Calculated properties

When the neodymium zirconium nickel arsenide Nd5Zr3Ni16As12 (P-62m, no. 189) is calculated with r2SCAN, the mean atomic volume is 15.6 Å³ per atom.

We ran LDA on the scandium indium aluminum nitride Sc3InAl2N6 (P-3m1, no. 164) and found that its mean atomic volume is 10.2 Å³ per atom.

We ran r2SCAN on the hafnium titanium boride HfTi2B6 (P6/mmm, no. 191) and found that its mean atomic volume is 9.0 Å³ per atom.

We ran r2SCAN on the strontium platinum fluoride SrPtF5 (C2/c, no. 15) and found that its mean atomic volume is 17.4 Å³ per atom.

When the tin selenide SnSe (F-43m, no. 216) is calculated with LDA, the mean atomic volume is 35.7 Å³ per atom. Experimentally, SnSe (Fm-3m) has a volume of 27.27 Å³/atom (diffraction).

When the Cr-Fe-Co-Ru compound CrFeCoRu (I-4m2, no. 119) (1 + 1 superlattice) is calculated with PBEsol (remark: doubtful), the mean atomic volume is 11.3 Å³ per atom.

We ran r2SCAN on the Fe-Ni compound Fe2Ni3 (R-3m, no. 166) and found that its mean atomic volume is 11.1 Å³ per atom.

When Ag5IO6 (R-3c, no. 167) is calculated with revPBE, the mean atomic volume is 14.9 Å³ per atom. In experiments on it, the volume is 13.63 Å³/atom (diffraction).

We ran r2SCAN on the iron germanide FeGe (I4/mmm, no. 139) and found that its mean atomic volume is 14.6 Å³ per atom. In the lab, FeGe (P213) shows a volume of 12.89 Å³/atom (diffraction).

When the scandium tin telluride Sc2SnTe4 (C2/m, no. 12) is calculated with vdW-DF3-opt2, the mean atomic volume is 31.6 Å³ per atom.

We ran r2SCAN on BaReO4F (C2/m) and found that its mean atomic volume is 20.6 Å³ per atom.

When the Fe-Ni compound Fe3Ni (Cmmm, no. 65) is calculated with r2SCAN, the mean atomic volume is 11.5 Å³ per atom.